DFT results

K2 O6 Po1 Zr1 [Fm-3m] | HSE | computed E_gap 2.08 eV
Bi1 Cd1 O3 [R3] | HSE | computed E_gap 1.78 eV
O3 Sc1 Sm1 [Pnma] | HSE (remark: 4f levels left out) | computed E_gap 6.26 eV [measured: O3 Sc1 Sm1 (Pnma): band gap 5.55 eV (film, ellipsometry)]
Fe1 O10 Se4 [Pnc2] | HSE | computed E_gap 0.54 eV
Ge1 K1 S3 Tl1 [C2/m] | r2SCAN+rVV10 | computed E_gap 1.94 eV
Ca2GaAlO5 [Ima2], substitutionally disordered alloy | HSE | computed E_gap 4.66 eV
Ga1 In3 P2 Sb2 [C2], biaxially strained by +2% in the (100) plane | evGW@r2SCAN | computed E_gap 0.70 eV
alpha-MnTe | HSE | computed E_gap 1.32 eV [measured: band gap 1.3 eV (NiAs type, bulk crystal)]
spinel Sn3N4 [Fd-3m] | HSE | computed E_gap 1.77 eV [measured: band gap 1.6 eV (powder, soft X-ray absorption and emission spectroscopy)]
AgCrOF4 [P-1] | HSE | computed E_gap 0.00 eV
Cu4 Fe1 Pt3 [P-1] | HISS | computed E_gap 0.00 eV
Rh2 Ta1 [Cmmm], biaxially strained by -0.75% in the (100) plane | GGA-PBEsol | computed E_gap 0.00 eV
Bi1 Gd3 O14 Rh4 [R-3m] | HSE | computed E_gap 0.00 eV
Ir1 Mn1 Ni1 Ti1 [P4_2/mmc], at the lattice parameters of TiMnIrRu | HSE03 | computed E_gap 0.00 eV
H6 O6 Rb2 Sn1 [R-3] | HSE | computed E_gap 5.63 eV
Ca1 Mn2 P2 [I4/mmm], spin polarization neglected | LDA | computed E_gap 0.00 eV